Simulation summary

r2SCAN gives Y5Fe2 (C2/c, monoclinic) an E_above_hull of 164 meV/atom, a cohesive energy of the solid of 4.12 eV per atom, a total density of states (TDOS) at E_F of 1.11 per eV per atom, a band value of the electronic specific heat coefficient of 18.34 mJ/(mol K²) and a density of 4.93 g/cm3.

r2SCAN gives La2Rh5Zn2Sn (P4/mbm, tetragonal) an E_above_hull of 40 meV/atom, a cohesive energy of the solid of 4.78 eV per atom, a total density of states (TDOS) at E_F of 0.43 per eV per atom, a band value of the electronic specific heat coefficient of 10.1 mJ/(mol K²), a density of 9.74 g/cm3 and a formation energy per atom including spin-orbit coupling of -0.649 eV per atom.

r2SCAN predicts that LaFeNi2 (R-3m, rhombohedral) has an E_above_hull of 35 meV/atom, a cohesive energy of the solid of 4.65 eV per atom, a total density of states (TDOS) at E_F of 0.70 per eV per atom, a band value of the electronic specific heat coefficient of 6.64 mJ/(mol K²) and a density of 7.26 g/cm3.

r2SCAN gives Am5CmN6 (C2/m, monoclinic) an E_above_hull of 0.0 meV/atom, a cohesive energy of the solid of 5.01 eV per atom, a total density of states (TDOS) at E_F of 0.83 per eV per atom, a band value of the electronic specific heat coefficient of 2.36 ×10⁻⁴ k_B/K per atom, a density of 13.65 g/cm3 and a total magnetic moment of 37 μB per formula unit.

r2SCAN predicts that Hf3Ru4P4 (Immm, orthorhombic) has an E_above_hull of 66 meV/atom, a cohesive energy of the solid of 6.25 eV per atom, a total density of states (TDOS) at E_F of 0.41 per eV per atom, a band value of the electronic specific heat coefficient of 10.7 mJ/(mol K²), a density of 10.85 g/cm3 and a formation energy per atom including spin-orbit coupling of -0.996 eV per atom.

r2SCAN+rVV10 predicts that Hg3Te2Se (Imm2, orthorhombic) has an E_above_hull of 14 meV/atom, a cohesive energy of the solid of 1.83 eV per atom, a total density of states (TDOS) at E_F of 0.006 per eV per atom, a band value of the electronic specific heat coefficient of 0.078 mJ/(mol K²), a density of 7.91 g/cm3 and a formation energy per atom including spin-orbit coupling of -0.195 eV per atom.

PBEsol+DMFT predicts that ScPt2Co (P4/mmm, tetragonal) has an electronic specific heat coefficient C_el/T of 40.72 mJ/(mol K²).

PBEsol+DMFT predicts that fcc Ni has an electronic specific heat coefficient C_el/T of 22.13 mJ/(mol K²). Experiment gives it a Sommerfeld coefficient of 7.1 mJ/(mol K²) (fcc).

r2SCAN gives TiTa14Nb (Cmmm, orthorhombic) an E_above_hull of 21 meV/atom, a cohesive energy of the solid of 7.64 eV per atom, a total density of states (TDOS) at E_F of 1.29 per eV per atom, a band value of the electronic specific heat coefficient of 48.5 mJ/(mol K²), a density of 15.43 g/cm3 and a formation energy per atom including spin-orbit coupling of 0.009 eV per atom.

r2SCAN+rVV10 predicts that δ-CsPbI3 has an isochoric molar heat capacity at 50 K of 96.0 J/(mol K), an isochoric molar heat capacity at 100 K of 116.0 J/(mol K), an isochoric molar heat capacity at 200 K of 122.5 J/(mol K), an isochoric molar heat capacity at 298 K of 123.5 J/(mol K), an isochoric molar heat capacity at 600 K of 124.5 J/(mol K) and an isochoric molar heat capacity at 1000 K of 124.5 J/(mol K). As measured, it has a heat capacity of 128.6 J/(mol K) (delta (room-temperature polymorph), powder, 298.15 K, thermal relaxation calorimetry).

r2SCAN+rVV10 gives MgZnSe2 (Pmn21) a phonon contribution to the entropy (T = 50 K) of 18.4 J/(mol K), a phonon contribution to the entropy (T = 100 K) of 49.6 J/(mol K), a phonon contribution to the entropy (T = 200 K) of 101.6 J/(mol K), a phonon contribution to the entropy (T = 298 K) of 137.2 J/(mol K), a phonon contribution to the entropy (T = 600 K) of 204.4 J/(mol K) and a phonon contribution to the entropy (T = 1000 K) of 254.8 J/(mol K).

r2SCAN gives CaAu2Ga3 (C2/m, monoclinic) an E_above_hull of 47 meV/atom, a cohesive energy of the solid of 3.39 eV per atom, a total density of states (TDOS) at E_F of 0.34 per eV per atom, a band value of the electronic specific heat coefficient of 4.86 mJ/(mol K²), a density of 9.11 g/cm3 and a formation energy per atom including spin-orbit coupling of -0.501 eV per atom.

r2SCAN predicts that Ca3Pt2Ag (Cmmm, orthorhombic) has an E_above_hull of 36 meV/atom, a cohesive energy of the solid of 4.16 eV per atom, a total density of states (TDOS) at E_F of 0.28 per eV per atom, a band value of the electronic specific heat coefficient of 3.96 mJ/(mol K²), a density of 7.77 g/cm3 and a formation energy per atom including spin-orbit coupling of -0.701 eV per atom.

r2SCAN+rVV10 predicts that Sr2CuHfSe5 (Cmc2_1, orthorhombic) has an E_above_hull of 37 meV/atom, a cohesive energy of the solid of 4.72 eV per atom, a total density of states (TDOS) at E_F of 0.37 per eV per atom, a band value of the electronic specific heat coefficient of 7.83 mJ/(mol K²), a density of 6.09 g/cm3 and a formation energy per atom including spin-orbit coupling of -1.580 eV per atom.

PBEsol+DMFT predicts that Co7Ni2(0001) (P-31m, trigonal) (12.0 Å thin film) has an electronic specific heat coefficient C_el/T of 180.72 mJ/(mol K²).

r2SCAN predicts that Mo2Ni5Pt5 (C2/m) has an E_above_hull of 75 meV/atom, a cohesive energy of the solid of 5.39 eV per atom, a total density of states (TDOS) at E_F of 0.85 per eV per atom, a band value of the electronic specific heat coefficient of 24.0 mJ/(mol K²), a density of 15.13 g/cm3 and a formation energy per atom including spin-orbit coupling of -0.147 eV per atom.

r2SCAN gives Zn6As5 (R-3c, rhombohedral) an E_above_hull of 59 meV/atom, a cohesive energy of the solid of 2.27 eV per atom, a total density of states (TDOS) at E_F of 0.39 per eV per atom, a band value of the electronic specific heat coefficient of 10.2 mJ/(mol K²) and a density of 6.03 g/cm3.

PET-OMAD-S (machine-learned potential) gives GaB2NP2 (P3m1, trigonal) a frequency of the lowest Γ-point optical mode (negative values denote imaginary frequencies) of 135.4 1/cm, a mean coefficient of linear thermal expansion at room temperature of 3.990 ppm/°C, a linear thermal expansion coefficient perpendicular to the c axis at room temperature of 4.026 ppm/°C, a linear expansion coefficient α_∥c at room temperature of 3.918 ppm/°C, a Grüneisen parameter at room temperature of 0.834 and a C_p at room temperature of 96.96 J/(mol K).

r2SCAN, quasi-harmonic to first order, at constant pressure, with the electrons' part, if any predicts that Ti4CN3 (R-3m) has a r2SCAN isobaric heat capacity at room temperature of 148.8 J/(mol K).

PBEsol gives Pb2SnSe3 (P-3m1) an absolute entropy at 298.15 K of 296.64 J/(mol K).

r2SCAN+rVV10 predicts that GeTe (P3m1) has an E_above_hull of 95 meV/atom, a cohesive energy of the solid of 3.26 eV per atom, a total density of states (TDOS) at E_F of 0.10 per eV per atom, a band value of the electronic specific heat coefficient of 0.48 mJ/(mol K²), a density of 5.38 g/cm3 and a formation energy per atom including spin-orbit coupling of 0.032 eV per atom. As measured, GeTe (R3m) has a cohesive energy of 3.05 eV per atom (heats of formation), a Sommerfeld coefficient of 1.32 mJ/(mol K²) (low-temperature calorimetry) and a formation enthalpy of -33.4 kJ/mol (298 K). As measured, GeTe (rhombohedral, low-temperature, R3m) has a density of 6.2 g/cm³ (experimental density).

PBEsol+DMFT gives HfTi3C2N2 (R-3m, rhombohedral) an electronic specific heat coefficient C_el/T of 6.664 mJ/(mol K²).

r2SCAN gives Ta5Nb5Ir2 (C2/m) an E_above_hull of 79 meV/atom, a cohesive energy of the solid of 7.46 eV per atom, a total density of states (TDOS) at E_F of 0.50 per eV per atom, a band value of the electronic specific heat coefficient of 14.2 mJ/(mol K²), a density of 14.07 g/cm3 and a formation energy per atom including spin-orbit coupling of -0.287 eV per atom.

r2SCAN predicts that Th3Tl5 (Cmcm) has an E_above_hull of 0.0 meV/atom, a cohesive energy of the solid of 3.78 eV per atom, a total density of states (TDOS) at E_F of 0.53 per eV per atom, a band value of the electronic specific heat coefficient of 9.92 mJ/(mol K²), a density of 12.52 g/cm3 and a formation energy per atom including spin-orbit coupling of -0.321 eV per atom.

r2SCAN gives Sc2TiCo2 (C2/c, monoclinic) an E_above_hull of 120 meV/atom, a cohesive energy of the solid of 4.62 eV per atom, a total density of states (TDOS) at E_F of 0.88 per eV per atom, a band value of the electronic specific heat coefficient of 10.30 mJ/(mol K²) and a density of 5.15 g/cm3.

r2SCAN+rVV10 gives BaCaMgAsP (Cmc2_1, orthorhombic) a phonon contribution to the entropy (T = 50 K) of 18.5 J/(mol K), a phonon contribution to the entropy (T = 100 K) of 57.5 J/(mol K), a phonon contribution to the entropy (T = 200 K) of 123.0 J/(mol K), a phonon contribution to the entropy (T = 298 K) of 168.0 J/(mol K), a phonon contribution to the entropy (T = 600 K) of 252.5 J/(mol K) and a phonon contribution to the entropy (T = 1000 K) of 315.5 J/(mol K).

r2SCAN gives Sr2ScPd3Sn4 (P-4m2) an E_above_hull of 92 meV/atom, a cohesive energy of the solid of 4.00 eV per atom, a total density of states (TDOS) at E_F of 0.58 per eV per atom, a band value of the electronic specific heat coefficient of 13.8 mJ/(mol K²), a density of 6.92 g/cm3 and a formation energy per atom including spin-orbit coupling of -0.707 eV per atom.

r2SCAN gives Cu4Al with Ni on 3 of 16 Cu sites and In on 1 of 4 Al sites (remark: it fails the test of stability) a volume change relative to the constituent elements of -2.49 %, a formation energy of -0.0987 eV/atom and a signed distance to the convex hull of competing phases (negative if stable) of 0.11 eV/atom.

r2SCAN+rVV10 predicts that amorphous Si5Te49Se46 (remark: a learned potential made the glass) has a S_vib(300 K) of 5.65 k_B per atom and a zero-point energy of 22.1 meV/atom.

r2SCAN predicts that Sc2Rh (Fd-3m, cubic) has an E_above_hull of 28 meV/atom, a cohesive energy of the solid of 5.21 eV per atom, a total density of states (TDOS) at E_F of 1.02 per eV per atom, a band value of the electronic specific heat coefficient of 7.17 mJ/(mol K²) and a density of 5.54 g/cm3.

PBEsol+DMFT gives MgYNi2Ga2(10-10) (P-3m1, trigonal) (3.6 Å thin film) an electronic specific heat coefficient C_el/T of 10.176 mJ/(mol K²).

r2SCAN predicts that WPdPt (Imm2, orthorhombic) has an E_above_hull of 0.0 meV/atom, a cohesive energy of the solid of 6.14 eV per atom, a total density of states (TDOS) at E_F of 0.53 per eV per atom, a band value of the electronic specific heat coefficient of 3.78 mJ/(mol K²), a density of 17.92 g/cm3 and a formation energy per atom including spin-orbit coupling of -0.204 eV per atom.